- CuTiGe$_2$ (P4/nmm, No. 129), (112) facet: RPBE H adsorption energy (RPBE) -0.36 eV, O adsorption energy (RPBE) -0.46 eV, DFT-RPBE ΔΔE_ads(H − O) 0.10 eV
- LaNiAsH (P4/nmm): r2SCAN meta-GGA phonon-limited resistivity at 300 K along the most conductive direction (r2SCAN) 100.45 μΩ-cm
- ZrFeO$_3$ (R$\bar{3}$, No. 148): r²SCAN+rVV10 theoretical VBM–CBM gap 0.72 eV
- Al$_2$CuTe$_3$I (Cm, No. 8), (010) facet: HSE06, with the vacuum from r²SCAN+rVV10 surface ionization potential from the HSE06 hybrid functional 5.52 eV, surface hybrid-functional (HSE06) electron affinity at the most stable facet 3.50 eV
- LiBePO4 (P6422): r²SCAN+rVV10 volume 10.6 A^3/atom
- antifluorite dimagnesium stannide, pressurized to 6 GPa: GW (G₀W₀@PBE) theoretical VBM–CBM gap 0.35 eV [lab value: Mg2Sn (antifluorite, Fm-3m) at ambient pressure: band gap 0.21 eV (298 K)]
- layered hexagonal MoMgN$_2$, +1% isotropic strain within the (0001) plane: HSE06@PBE theoretical VBM–CBM gap 1.13 eV
- TlBO$_3$ (R$\bar{3}$c, No. 167): r2SCAN meta-GGA volume 11.5 A^3/atom
- CuLiO$_2$ (P4$_2$/mmc, No. 131): r2SCAN meta-GGA formation energy from the elements -1.21 eV atom⁻¹
- K$_2$CuF$_4$ (potassium tetrafluorocuprate(II)) (Cmce, No. 64): r2SCAN meta-GGA formation energy from the elements -2.56 eV atom⁻¹
- GaInN$_2$ (P3m1, No. 156): HSE06 hybrid DFT formation energy from the elements -0.16 eV atom⁻¹
- PbIrLi$_6$ (P4/mmm, No. 123), element: Li: PET-MAD, harmonic (on a structure that the potential relaxed and DFT didn't) frequency of the softest zone-centre optic mode with a machine-learning interatomic potential (negative when imaginary) 68 cm-1, ω$_{max}$(Γ) (MLIP, no LO-TO splitting) 424 cm-1, lowest vibrational wavenumber among modes that double the unit cell (machine-learned force field, negative when imaginary) -32 cm-1, imaginary soft-mode frequency from an ML potential (most negative value, 0 if none) -32 cm-1, upper limit of the phonon spectrum predicted by an ML potential 472 cm-1
- SnGaSr (P6$_3$mc, No. 186): HSE06 hybrid DFT D$_{calc}$ 5.28 g/cm³
- Hf$_4$Y$_2$O$_{11}$ (P$\bar{1}$, No. 2): DFT (PBE) D$_{calc}$ 8.21 g/cm³, cohesive energy E$_c$ 7.50 eV atom⁻¹
- H-LaBO3 (P21/m): r2SCAN meta-GGA rigidity modulus 45 GPa, Young's modulus E 119 GPa
- Zn$_2$RhLi (Fm$\bar{3}$m, No. 225): r2SCAN meta-GGA volume 13.2 A^3/atom
- TlInB$_2$O$_6$ (R$\bar{3}$, No. 148), temperature: 300, carriers: electrons, doping: 19: r²SCAN's bands with HSE06's correction to the gap (with spin-orbit coupling) theoretical energy gap including spin-orbit interaction 3.28 eV
- BiGeAsO$_6$ (P312, No. 149): r2SCAN meta-GGA D$_{calc}$ 7.06 g/cm³, energy above the convex hull of competing phases 14 meV atom⁻¹, cohesive energy E$_c$ 4.44 eV atom⁻¹
- Gd$_2$KN$_2$ (I4/mmm, No. 139): r2SCAN meta-GGA bulk modulus 40 GPa
- Al$_2$ScYN$_4$ (Cm, No. 8): r2SCAN meta-GGA hole eff. mass (directional harmonic avg.) 0.556 m₀
- SnBr$_2$F$_2$ (P4/mmm, No. 123): rev-vdW-DF2 D$_{calc}$ 3.48 g/cm³, energy above the convex hull of competing phases 21 meV atom⁻¹
- rhombohedral barium titanium oxide, +1% isotropic strain within the (0001) plane: r2SCAN meta-GGA lattice constant a 5.734 Å, c 6.963 Å, D$_{calc}$ 5.858 g/cm³, average distance from each atom to its closest neighbor 2.064 Å, shortest O–neighbor distance in the first coordination shell 1.884 Å, largest O–ligand distance in the first coordination shell 1.884 Å [lab value: unstrained BaTiO3 (P4mm): density 6.04 g/cm³; unstrained BaTiO3 (R3m): a = 5.656, c = 6.953 Å (diffraction)]
- MoF$_3$ (molybdenum(III) fluoride) (R$\bar{3}$c, No. 167): r²SCANh theoretical VBM–CBM gap 3.74 eV
- CuScS$_2$ (P3m1, No. 156), (11$\bar{2}$0) facet, 5.6 Å slab: DFT (PBEsol) surface energy σ 0.80 J m-2